First-principles data

Calculations on V2Ru3In (P4/mmm) with OFR2 yield a volume per atom of 14.3 Å³/atom. With mBEEF, we obtain for hexagonal Ba2Zn2SiIn (P-6m2) a volume per atom of 30.3 Å³/atom. Calculations on tetragonal intermetallic TaVPt2Al2 (P-4m2) with hybrid DFT (HSE06) yield a volume per atom of 17.4 Å³/atom. With DFT (r2SCAN), we obtain for orthorhombic cesium yttrium zinc oxide CsYZnO3 (Cmcm) a volume per atom of 18.1 Å³/atom. With MS-PBEl, we obtain for HfPdAuAl (F-43m) a volume per atom of 16.8 Å³/atom. Calculations on trigonal yttrium copper arsenide YCu2As2 (P-3m1) with DFT (r2SCAN) yield a volume per atom of 18.6 Å³/atom. Calculations on delafossite silver gallium oxide (R-3m) with WC yield a volume per atom of 12.1 Å³/atom. In experiments on AgGaO2 (Pna21), the volume is 13.59 Å³/atom (293 K, diffraction). Calculations on rock-salt gallium(II) telluride with vdW-DF-cx yield a volume per atom of 25.7 Å³/atom. In experiments on GaTe (C2/m), the volume is 29.94 Å³/atom (diffraction). With DFT (r2SCAN), we obtain for trigonal LaYP2O8 (P-3m1) a volume per atom of 14.3 Å³/atom. Calculations on monoclinic magnesium palladium silicide Mg2Pd2Si (C2/c) with DFT (r2SCAN) yield a volume per atom of 16.8 Å³/atom. Calculations on NaC5AsO (R3m) with r²SCAN+rVV10 yield a volume per atom of 18.3 Å³/atom. With Stillinger-Weber (force field), we obtain for monoclinic HgCd3STe3 (Pm) a volume per atom of 31.4 Å³/atom. With r²SCAN+rVV10, we obtain for triclinic HgSbF6 (P-1) a volume per atom of 15.6 Å³/atom. Calculations on rhombohedral intermetallic Fe3Co2 (R-3m) with DFT (r2SCAN) yield a volume per atom of 11.4 Å³/atom. With GFN1-xTB (tight binding), we obtain for SnGeSi4 (Imm2) (at 0.5 GPa) a volume per atom of 23.7 Å³/atom. Calculations on C10H18Cl2CoN6 (P-1) with r²SCAN+rVV10 yield a volume per atom of 9.7 Å³/atom.